Simulation summary

formula; space group; system; functional; remark; result; observed
Li₃NbO₄; I-43m, no. 217; -; GW (G₀W₀@r2SCAN); -; theoretical Eg 6.41 eV; -
Sn4S2TeSe; Pm; -; rVV10; -; formation enthalpy -0.47 eV per atom; -
Ba2NdNbO6; C2/m; -; r2SCAN; -; V/N 15.9 A^3/atom; volume 15.69 Å³/atom (diffraction)
RbK₂CrF₆; Fm-3m, no. 225; -; r2SCAN+U; -; crystallographic density Dx 3.04 g/cc; -
La₂NIBr₂; Ima2, no. 46; -; r2SCAN; -; magnetization M 0.00 μ_B/atom; -
Na2BeO2; I4/mmm; -; SevenNet-l3i5 (machine-learned potential); -; formation enthalpy -1.80 eV per atom; -
SrMnAsH; P4/nmm, no. 129; -; r2SCAN; -; theoretical smallest direct band-gap energy Eg,dir 1.17 eV; -
PaNi₂Si₂; I4/mmm, no. 139; -; r2SCAN; -; theoretical Eg 0.00 eV; -
hexagonal La₂O₂S; -; -; r2SCAN with independent particles and G0W0's gap, at long wavelengths; -; "zero-frequency birefringence at the independent-particle level 0.014; long-wavelength refractive index (IPA) 2.07"; refractive index 2.2 (hexagonal, single crystal)
CdI2-type ZrTe₂; -; -; r2SCAN+rVV10; -; exfoliation energy 21.0 meV Å⁻²; -
C; R-3m; -2% biaxial strain in the (0001) plane; r2SCAN+rVV10; -; "E_strain 30.01 meV/atom; mean biaxial stress (tension positive) -27.77 GPa"; -
CdSe; P6₃/mmc, no. 194; -; revTPSS; -; V/N 23.2 A^3/atom; CdSe (P63mc): volume 28.05 Å³/atom (diffraction)
CuS; P-3m1, no. 164; -; r2SCAN; -; formation enthalpy -0.29 eV per atom; CuS (hexagonal, P63/mmc): formation enthalpy -53 kJ/mol
CrRe3B2; Fmm2; -; r2SCAN; -; V/N 11.0 A^3/atom; -
gamma-TiCu; -; -; r2SCAN; -; "mean density of states in a window of roughly ±0.2 eV centred on EF 0.582 states/eV per atom; average electron speed at the Fermi level 3.900 10⁵ m/s"; -
PbWO₄; I4₁/amd, no. 141; -; r2SCAN+rVV10; -; formation enthalpy -2.04 eV per atom; PbWO4 (I41/a): formation enthalpy -1122 kJ/mol, or -1.938 eV/atom (298 K)
Mg₃Ir₂H₄; Cmmm, no. 65; -; PBEsol; -; "crystallographic density Dx 7.94 g/cc; electronic DOS g(EF) 0.08 per eV per atom"; -
LiSr₂Be(B₂O₅)(BO₃); P2₁/c, no. 14; -; r2SCAN; -; "electron DOS mass 0.56 mₑ; smallest principal value of the conduction-band effective mass tensor 0.52 mₑ; effective electron mass mn* in the direction of largest mass 0.64 mₑ; interband spacing to the next-higher band at the electron band edge 1.14 eV; hole DOS mass 14.93 mₑ; hole effective mass in the lightest direction 8.67 mₑ"; -
ScPdAs; F-43m, no. 216; -; r2SCAN+rVV10; -; magnetization M 0.00 μ_B/atom; -
AlSbO₄; Cmmm, no. 65; -; r2SCAN+rVV10; -; magnetization M 0.00 μ_B/atom; -
HfSiC₂; P3m1, no. 156; -; LDA; doubtful: it includes the strain energy of another functional's geometry; formation enthalpy -0.03 eV per atom; -
Cs2GeI2Cl4; I4/mmm; -; r2SCAN+rVV10; -; magnetization M 0.00 μ_B/atom; -
HfPtS4; P2/m; sheet, 2 layers; optB88-vdW; doubtful: the cells may differ in a second way, such as a distortion that only some of them made, so their differences needn't come from the stated change; cleavage energy 0.33 J/m²; -
Hf₂Re; I4/mmm, no. 139; -; PBEsol; -; formation enthalpy -0.18 eV per atom; -